r²SCAN gives ErMnNi4 in F-43m a ΔE_hull of 8 meV per atom, a D(E_F) of 0.82 per eV per atom, a bare electronic specific heat coefficient γ of 11.52 mJ/(mol K²), a mass density of 9.48 g/cm^3 and a non-4f contribution to the total magnetic moment of 5.62 μB per formula unit.

r²SCAN gives SrNiZn2 in R-3m, No. 166 a ΔE_hull of 26 meV per atom, an E_coh of 2.57 eV/atom, a D(E_F) of 0.51 per eV per atom, a bare electronic specific heat coefficient γ of 4.80 mJ/(mol K²) and a mass density of 5.55 g/cm^3.

r²SCAN gives CrCo2Pt in P4/mmm, No. 123 a ΔE_hull of 158 meV per atom, an E_coh of 4.74 eV/atom, a D(E_F) of 0.65 per eV per atom, a bare electronic specific heat coefficient γ of 6.12 mJ/(mol K²), a mass density of 12.03 g/cm^3 and a formation energy per atom including spin-orbit coupling of -0.078 eV/atom.

PBEsol+DMFT gives TaVGa in Imma a Sommerfeld coefficient γ of 6.552 mJ/(mol K²).

a learned potential, harmonic, on a structure that the potential relaxed and DFT didn't gives Al2GeTe in I-42d an ω_upper/ω_lower of the lowest phonon gap (MLIP, 1 if none) of 1.3, a vibrational zero-point energy calculated with a machine learning force field of 38.5 meV per atom and a vibrational entropy at 298 K by a learned potential of 124.4 J/(mol K).

PBEsol+DMFT gives the (001) surface of IrRh2 in I4_1/amd, No. 141 (11.4 Å thick) a Sommerfeld coefficient γ of 9.273 mJ/(mol K²).

PET-OMat, harmonic, on a structure that the potential relaxed and DFT didn't gives CaZnUO5 in P21/m an ω_upper/ω_lower of the lowest phonon gap (MLIP, 1 if none) of 1.02, a vibrational zero-point energy calculated with a machine learning force field of 57.1 meV per atom and a vibrational entropy at 298 K by a learned potential of 176.0 J/(mol K).

r²SCAN predicts that ScAu in P2_1/m, No. 11 has a ΔE_hull of 0.0 meV per atom, an E_coh of 4.59 eV/atom, a D(E_F) of 0.70 per eV per atom, a bare electronic specific heat coefficient γ of 3.30 mJ/(mol K²), a mass density of 10.09 g/cm^3 and a formation energy per atom including spin-orbit coupling of -0.908 eV/atom. In the lab, ScAu (Pm-3m) shows a formation enthalpy of -152 kJ/mol, or -0.789 eV/atom.

r²SCAN gives LaPtGa4 in Cmcm, No. 63 a ΔE_hull of 56 meV per atom, an E_coh of 4.24 eV/atom, a D(E_F) of 0.28 per eV per atom, a bare electronic specific heat coefficient γ of 3.96 mJ/(mol K²), a mass density of 8.76 g/cm^3 and a formation energy per atom including spin-orbit coupling of -0.739 eV/atom.

r²SCAN predicts that α2-Ti3Ga has a ΔE_hull of 0.0 meV per atom, an E_coh of 4.57 eV/atom, a D(E_F) of 0.60 per eV per atom, a bare electronic specific heat coefficient γ of 5.68 mJ/(mol K²) and a mass density of 5.48 g/cm^3.

r²SCAN predicts that K2YF5 (potassium yttrium pentafluoride) in Pnma, No. 62 has a constant-volume heat capacity at 50 K of 41.6 J/(mol K), a constant-volume heat capacity at 100 K of 102.4 J/(mol K), a constant-volume heat capacity at 200 K of 160.0 J/(mol K), a constant-volume heat capacity at 298 K of 179.2 J/(mol K), a constant-volume heat capacity at 600 K of 194.4 J/(mol K) and a constant-volume heat capacity at 1000 K of 197.6 J/(mol K).

r²SCAN gives Sr3AgO4 in P4/mmm a ΔE_hull of 98 meV per atom, an E_coh of 4.68 eV/atom, a D(E_F) of 0.10 per eV per atom, a bare electronic specific heat coefficient γ of 1.92 mJ/(mol K²) and a mass density of 5.60 g/cm^3.